DFT results

| compound | symmetry | case | measured | theory | remark | result |
|---|---|---|---|---|---|---|
| PtGa | No. 194 | - | - | r2SCAN meta-GGA | - | product of resistivity and electron mean free path along the least favourable axis 26.1 ×10⁻¹⁶ Ω m² |
| Sc6Ni7Ga16 | Fm-3m | - | - | r2SCAN meta-GGA | - | modulus of rigidity (G) 49 GPa; Young's modulus (Y) 130 GPa |
| La5AlSi2O13 | Pm | - | - | r2SCAN meta-GGA | - | calculated minimum vertical gap between the valence and conduction bands 4.93 eV |
| Cs3RbCl4 | Cmmm | - | - | r2SCAN+rVV10 | - | phonon free energy at 50 K 14 meV per atom; phonon free energy at 100 K 4 meV per atom; phonon free energy at 200 K -31 meV per atom; phonon free energy at 298 K -78 meV per atom; phonon free energy at 600 K -265 meV per atom; phonon free energy at 1000 K -575 meV per atom |
| Y2Ni12As7(11-20) surface | No. 174 | terminated by Ni (out of Ni2As) over Ni | - | r2SCAN meta-GGA | - | work function Φ 4.56 eV |
| Pb3ZnSe3Te | R3m | - | - | HSEsol | - | average electron effective mass 0.20 m_e |
| LiZnP | No. 216 | (111) biaxial strain, ε = -3% | unstrained LiZnP (F-43m): band gap = 2.04 eV (optical measurement at room temperature) | HSE06 hybrid DFT | - | calculated bandgap energy 1.76 eV |
| amorphous Sn62In38 oxide | - | - | - | r2SCAN+rVV10 | a learned potential made the glass | material density 6.744 g/cm^3; Young's modulus (Y) 119.388 GPa; cation coordination number (mean) 5.859; mean bond distance 2.104 angstrom; per-atom formation energy -1.766 eV per atom |
| Na3Bi2ScS6 | No. 12 | - | - | r2SCAN shifted to the HSE06 gap with spin–orbit coupling | - | calculated excess of the optical onset over the energy gap 0.32 eV; lowest photon energy with direct absorption coefficient α_dir ≥ 10 μm⁻¹ 2.43 eV; coefficient of direct absorption for 589 nm light 0.00 per μm; ideal solar cell efficiency η (thickness L = 0.5 μm, direct absorption) 14.4 % |
| hexagonal GaN(10-10) with an orthorhombic Mo2C(010) overlayer | - | - | - | r2SCAN+rVV10 | this method failed a lab check: work of separation | interfacial work of separation 3.08 J m-2 |
| CaFeF5 | No. 14 | neutral calcium vacancy (V_Ca), μ_Ca at the Ca-rich limit | - | r2SCAN+U | - | change in net magnetisation 2 μB |
| YbV(AsO4)2 | No. 12 | - | - | r2SCAN+U | - | calculated E_g^SOC 0.00 eV |
| Ba4Ga3Si | No. 25 | - | - | r2SCAN meta-GGA | - | modulus of rigidity (G) 15.4 GPa; Young's modulus (Y) 38.4 GPa; Poisson's ratio ν 0.24; D_calc 4.69 g/cm^3; B 23.7 GPa; universal elastic anisotropy (A_U) 0.91 |
| Nb2Ir2GaSb | No. 122 | tin atom occupying an antimony lattice site (Sn_Sb), growth conditions giving the lowest defect formation energy | - | r2SCAN with HSE06 band edges | - | energy of defect formation with the Fermi level at the gap centre 0.19 eV |
| FeOCl-type TiNI | - | nitrogen vacancy (V_N) | - | r2SCAN+rVV10 with HSE06 band edges | further charges may be stable | zero-phonon line for hole capture in charge state +2 0.29 eV; relaxation energy E_rel (hole capture, initial charge +2) 0.41 eV; average vibrational quantum for hole capture by a center of charge +2 48 meV; lower bound to the Huang-Rhys S factor for hole capture at a centre in charge state +2 8.5; classical activation energy for non-radiative capture of a hole by the defect with charge +2 0.01 eV |
| Bi3HfNbO9 | P21 | - | - | r2SCAN shifted to the HSE06 gap with spin–orbit coupling | - | RI (long-wavelength limit) 2.33; optical dielectric constant 5.42; real part of the complex refractive index at 589 nm 2.42; static electronic birefringence 0.053; Δn at 589 nm 0.061; Abbe value 21 |
| Mg3AuZn8 | R3m | - | - | r2SCAN meta-GGA | - | calculated E_g^SOC 0.00 eV |
| CsGdZnTe3 | Cmcm | - | - | vdW-DF3-opt2 | in its own antiferromagnetic order | magnetic moment 0.00 μB/atom |
| Co3Sn2Ge | No. 191 | - | - | r2SCAN meta-GGA | - | D_calc 8.29 g/cm^3; energy above the convex hull of competing phases 121 meV per atom; E_coh 4.01 eV per atom; density of states at the Fermi level 0.46 per eV per atom |
| Mg2Ni3Ga4 | No. 69 | - | - | r2SCAN meta-GGA | - | n(Ni 3d) per atom summed over filled states 8.9; DOS-weighted average of E − E_F over occupied Ni 3d states -1.97 eV; n(Ga 4s) per atom summed over filled states 1.2; DOS-weighted average of E − E_F over occupied Ga 4s states -6.62 eV; n(Ga 4p) per atom summed over filled states 2.5; DOS-weighted average of E − E_F over occupied Ga 4p states -3.80 eV |
| CsSmCdTe3 | No. 63 | - | - | r2SCAN+rVV10 | - | electron effective mass along the a axis 0.25 m_e; electron m* (∥ c) 1.4 m_e; m_e* along b 2.1 m_e |
| Mg2MnNbO6 | P1 | - | - | r2SCAN+U | - | atomic volume 10.6 Å³ per atom |
| MgMoO4·H2O | No. 2 | oxygen vacancy (V_O), Wyckoff 2i, x = 0.41, y = 0.03, z = 0.22, growth conditions giving the defect its lowest formation energy | - | r2SCAN with HSE06 band edges | further charges may be stable | energy of defect formation with the Fermi level at the gap centre 1.42 eV |
| Ba2HfZrN4 | No. 99 | - | - | r2SCAN meta-GGA | - | maximum phonon frequency 751 cm⁻¹; zone-center wavenumber ν_LO of the highest longitudinal mode 746 cm⁻¹; average phonon frequency 287 cm⁻¹; Debye temperature from the mean lattice vibrational frequency 551 K; largest gap in the phonon spectrum 0 cm⁻¹; ZPE 53.4 meV per atom |